Formula	Symmetry	Case	experiment	Theory	Remark	Result
vertical PbI2/MgAl2Se4 heterostructure of monolayers	-	-	-	r2SCAN+rVV10 with HSE06 band edges	this method failed a lab check: barrier for holes	valence band offset Ev(MgAl2Se4) − Ev(PbI2) 1.428 eV
Ni2Ti3Zr2	C2/m	-	-	DFT-r2SCAN	-	magnitude of the Ni quadrupole coupling constant 19.6 MHz; highest nuclear quadrupole resonance frequency of nickel 9.83 MHz
Cs4CdZnPb2	C2/m	neutral Cd vacancy, 32-atom cell	-	HISS	doubtful	calculated widest gap in the density of states around EF 0.278 eV; calculated energy gap between occupied and unoccupied states 0.278 eV
Zn2Au4Ni	I4/mmm	-	-	DFT-r2SCAN	-	B0 138 GPa
Zr4C3O	Cmmm	F substituting for O, 1 in 4	-	r2SCAN+rVV10	-	density of electronic states g(E) within roughly 0.4 eV on either side of the Fermi level 0.244 states/eV per atom
Ni5Ge (100) surface	C2/m	d_slab = 7.4 Å	-	DFT-HSE06	doubtful: it includes the strain energy of another functional's geometry	surface energy σ 1.65 J/m^2
Bi2Y3I2	R-3m	-	-	r2SCAN+D4	-	E_f -1.31 eV per atom
Ce2Ni2Zn	Immm	-	-	DFT-r2SCAN	-	largest atomic magnetic moment 0.63 μB; magnetization 0.00 T; modulus of the electron spin polarization P(EF) 0.00 %; ferromagnetic stabilization energy relative to the lowest competing magnetic order -10 meV per magnetic atom
Ir6RuMg	P4/mmm	-	-	DFT-r2SCAN	-	bandgap calculated with spin–orbit coupling (SOC) 0.00 eV
RhCoGe2	Pmc21	-	-	DFT-r2SCAN	-	n(Ge 4p) per atom summed over filled states 2.7; occupied Ge 4p band center relative to the Fermi level -4.00 eV
Al4Au3MgBa2	P-4m2	-	-	DFT-r2SCAN	-	mean Bader effective charge QB of Ba 1.22 e; mean Bader effective charge QB of Mg 1.37 e; mean Bader effective charge QB of Au -2.32 e; mean Bader effective charge QB of Al 0.79 e
PdAg2Cl4	Cmce	p-type carriers	-	HSE06 + SOC	-	(S²σ/τ)_max at T = 300 K subject to abs(S) ≥ 100 μV/K 15 ×10¹⁰ W/(m K² s)
In4Se3	Pnnm	neutral missing Se atom (v_Se), 4g position, fractional coordinates 0.34, 0.42, 0, Se-rich chemical potential	-	r2SCAN+rVV10	-	net magnetic moment change Δμ 0.0 μB
a-Fe0.63B0.22Zr0.15	-	-	-	DFT-r2SCAN	a learned potential made the glass; this method failed its lab check	phonon thermal conductivity at 300 K 0.74 W m⁻¹ K⁻¹
Zr2La2O7	C2/m	N at the O position (N_O), Wyckoff position 4i (0.44, 0, 0.72)	-	r2SCAN with HSE06 band edges	-	unpaired electron count at charge +2 1; unpaired electron count at charge +1 0.00; unpaired electron count at charge 0 1; unpaired electron count at charge -1 0.00
Nb2TiN	P4/nmm	-	-	DFT-r2SCAN	-	lowest optical phonon frequency at Γ (imaginary shown as negative) 84.87 cm-1
AlInAg2Cu2Zr2	P-4m2	-	-	DFT-PBEsol	-	resistivity ρ at 300 K 23.8 micro-ohm cm
C8H21NO4S	P-1	-	-	rVV10	-	E_f -0.44 eV per atom
In2Sc	Cmmm	-	-	DFT-r2SCAN	-	ρ(300 K) for 8 nm × 8 nm wire (r2SCAN, SOC-corrected where applicable) 29.9 micro-ohm cm; Drude momentum relaxation time of electrons at 300 K in r2SCAN, with any spin-orbit coupling correction included 14.1 fs; phonon contribution to the electrical resistivity at 77 K (Ziman formula) 3.20 micro-ohm cm; plasma energy ħω_p calculated with r2SCAN, including any SOC shift 4.28 eV; temperature coefficient of the phonon-limited resistivity at 300 K (r2SCAN, with any spin-orbit correction) 0.357 % per K; resistivity anisotropy ρ_max/ρ_min (r2SCAN, with any spin-orbit correction) 1.81
FeRb3Cl5	I422	-	-	DFT-HSE06	-	size of the largest magnetic moment inside any iron atomic sphere 3.48 μB
cooperite (PtS)	-	uniaxial [100] strain of -1%	unstrained PtS (P42/mmc): volume 18.36 Å³/atom (diffraction)	DFT-r2SCAN	-	V/N 18.6 Å³ per atom
PtTa	Pmma	-	-	PET-OMAD-S (machine-learned potential)	-	V/N 15.9 Å³ per atom
V4ZrHf	F-43m	W at the Hf position (W_Hf), 1 out of 4	-	DFT-HSE06	-	density of electronic states g(E) within roughly 0.4 eV on either side of the Fermi level 1.393 states/eV per atom
Zn2Au2CuZr	P-3m1	-	-	DFT-r2SCAN	-	mean Bader effective charge QB of Zr 1.76 e; mean Bader effective charge QB of Cu -0.03 e; mean Bader effective charge QB of Au -1.21 e; mean Bader effective charge QB of Zn 0.34 e